First-principles data

At the r²SCAN level, TiNi9Ga2 (P4/mmm, tetragonal) shows a Fermi-level density of states of 0.63 per eV per atom.
At the r²SCAN level, Hf3NiRh2Ga2Al (Amm2) shows an Al quadrupolar coupling magnitude of 3.78 MHz and a highest pure quadrupole resonance frequency of aluminum of 1.01 MHz.
At the r²SCAN level, CaAgSF (P4/nmm, tetragonal) shows a ∂Eg/∂p of 34.4 meV/GPa, a computed hydrostatic deformation potential of the gap (dE_g/dlnV) of -2.46 eV, a computed dE_g^dir/d ln V of -2.46 eV and a K of 71.6 GPa.
According to r²SCAN, Mg5Bi (Pmmn, orthorhombic) has a computed electronic band gap of 0.00 eV.
According to r²SCAN with HSE06 band edges, interstitial F (F_i) in rhombohedral DyOF (in the growth limit that most favours this defect) has a formation energy at the VBM for charge state -1 of 3.69 eV.
According to r²SCAN+rVV10, C14H8Cl2N2O4 (P-1, triclinic) has an average Bader volume of C of 8.9 Å3, an average Bader volume of H of 4.9 Å3, an average Bader volume of O of 16.5 Å3, an average Bader volume of N of 13.9 Å3 and an average Bader volume of Cl of 28.8 Å3.
At the r²SCAN level, Li3TiPt4 (I4/mmm, tetragonal) shows an imaginary dielectric function ε2 (interband only) at 0.5 eV of 47, an imaginary dielectric function ε2 (interband only) at 0.75 eV of 71, an imaginary dielectric function ε2 (interband only) at 1 eV of 77, an imaginary dielectric function ε2 (interband only) at 1.25 eV of 49, an imaginary dielectric function ε2 (interband only) at 1.5 eV of 33 and an imaginary dielectric function ε2 (interband only) at 2 eV of 19.
According to r²SCAN+U, alpha-NaFeO2 (R-3m) has a mass-specific isochoric heat capacity at 298 K of 0.724 kJ/(kg K).
According to r²SCAN, Ba2WO5 (Pnma) (+1.5% biaxial strain in the (001) plane) has a computed electronic band gap of 3.19 eV. In experiments on unstrained Ba2WO5 (Pnma), the band gap is 3.9 eV (powder, UV-vis diffuse reflectance).
According to r²SCAN, Ta4NiP(100) (P4/mcc, tetragonal) (Ta termination above Ta and Ni) has a work function Φ of 3.83 eV.
At the MACE-MPA-0 (machine-learned potential) level, LiSr2CuO4 (P4/mmm, tetragonal) shows a modulus of rigidity (Hill average) of 53.15 GPa, a VRH Young's modulus of 134.8 GPa, a C11 of 219.8 GPa, a C12 of 40.50 GPa, a C13 of 39.58 GPa and a C33 of 195.7 GPa.
According to r²SCAN+U, LiY2CrO6 (P21/c, monoclinic) has a Curie point temperature of 32 K, a mean-field ordering temperature of 42 K, a TCW of 42 K, a width of the magnon spectrum of 35 meV, a spin-wave stiffness coefficient of 94 meV Å² and an exchange constant A of 0.35 pJ/m.
According to r²SCAN, La2Pt3Ge4Si (P-4m2) has an average partial charge on lanthanum by Bader partitioning of 1.62 e, an average partial charge on platinum by Bader partitioning of -1.23 e, an average partial charge on germanium by Bader partitioning of 0.15 e and an average partial charge on silicon by Bader partitioning of -0.16 e.
According to RPA@r²SCAN, MgAl3O (Pm-3m, cubic) has a heat of formation of -0.33 eV/atom.
At the r²SCAN level, Hf6GeBi2 (P-62m, hexagonal) shows an imaginary dielectric function ε2 (interband only) at 0.5 eV of 29, an imaginary dielectric function ε2 (interband only) at 0.75 eV of 35, an imaginary dielectric function ε2 (interband only) at 1 eV of 32, an imaginary dielectric function ε2 (interband only) at 1.25 eV of 33, an imaginary dielectric function ε2 (interband only) at 1.5 eV of 29 and an imaginary dielectric function ε2 (interband only) at 2 eV of 30.
At the r²SCAN+rVV10 level, FrPbSb (C2/m, monoclinic) shows an imaginary dielectric function ε2 (interband only) at 3 eV of 13 and an imaginary dielectric function ε2 (interband only) at 5 eV of 4.7.
At the r²SCAN level, NbPd12Cu3 (P4/mmm, tetragonal) shows a volume per atom of 14.4 Å3/atom.
At the r²SCAN+rVV10 shifted to the HSE06 gap level, BaSrMgSbAs (Cmc21, orthorhombic) shows a refractive index n (λ → ∞) of 2.95, a clamped-ion dielectric permittivity ε(∞) of 8.69, a RI at 589 nm of 3.60, a birefringence Δn at long wavelengths of 0.047, a Δn at 589 nm of 0.460 and a photon energy at which the direct absorption coefficient reaches 1 μm⁻¹ of 1.39 eV.
According to r²SCAN, Mg2PtSn (P63/mmc) has a computed Eg (with SOC) of 0.00 eV.
At the r²SCAN with HSE06 band edges level, Cd on ZnSe(001) (remark: this method failed a lab check: a barrier's change between two contacts on one III–V crystal; this method failed a lab check: a barrier's change between two nitrides or other such compounds on Si or Ge) shows a φBn of 1.07 eV and a φBp of 1.22 eV.
According to HSE06 + SOC, holes in the valence band of SrBiO2I (Cmcm, orthorhombic) has a Seebeck coefficient (1e+18 cm⁻³ doping, 900 K) of 804 μV K⁻¹, a Seebeck coefficient (1e+19 cm⁻³ doping, 900 K) of 606 μV K⁻¹, a Seebeck coefficient (1e+20 cm⁻³ doping, 900 K) of 408 μV K⁻¹ and a Seebeck coefficient (1e+21 cm⁻³ doping, 900 K) of 211 μV K⁻¹.
According to r²SCAN, Hf3Co2RhGa3 (P-62m) has a K0 of 159 GPa.
At the r²SCAN level, RbPdF3 (Pm-3m, cubic) shows a Rb root mean square displacement (1D RMSD) at 0 K of 0.052 Å, a Pd root mean square displacement (1D RMSD) at 0 K of 0.034 Å and a F root mean square displacement (1D RMSD) at 0 K of 0.072 Å.
According to r²SCAN+rVV10, P-31m CdAs2O6(10-10) on Fm-3m Tl2PtCl6(100) has an interface separation energy of 0.20 J m⁻², a minimum interfacial distance of 3.02 Å and an interface dipole of -0.16 eV.
According to r²SCAN, Li2SrI4 (C2/m, monoclinic) has a lowest Γ-point phonon frequency excluding acoustic modes (imaginary reported as negative) of 30.99 cm⁻¹.
According to DD-RSH-CAM with spin-orbit coupling, Ca2GeO4 (Pnma, orthorhombic) has a computed electronic band gap of 7.60 eV.
According to r²SCAN + SOC, holes in the valence band of Al2TeS2 (I41md, tetragonal) has a maximum PF/τ at 300 K of 14 ×10¹⁰ W/(m K² s), a maximum PF/τ at 600 K of 18 ×10¹⁰ W/(m K² s) and a maximum PF/τ at 900 K of 20 ×10¹⁰ W/(m K² s).
At the r²SCAN+U level, Cu2Nb4O11 (C2/c, monoclinic) shows a heat of formation of -2.53 eV/atom.
At the r²SCAN+rVV10 level, Pt(SO4)2 (C2/m) (at 600 K) shows a third- to second-order force ratio F3/F2 in percent at classical thermal displacements of 18.
According to r²SCAN, a self-trapped hole in zinc-blende BeSe (F-43m) (remark: no self-trapped carrier was found) has a trapping energy of 0.00 eV.
According to r²SCAN, LaSiP3 (Pna21, orthorhombic) has a distance to the convex hull of 0.0 meV per atom, an energy of cohesion of 4.63 eV/atom and a ρ of 3.90 g/cm³.
At the r²SCAN level, LiYb2YSeS3 (Pnma, orthorhombic) shows a net magnetization of 0.00 μB/atom.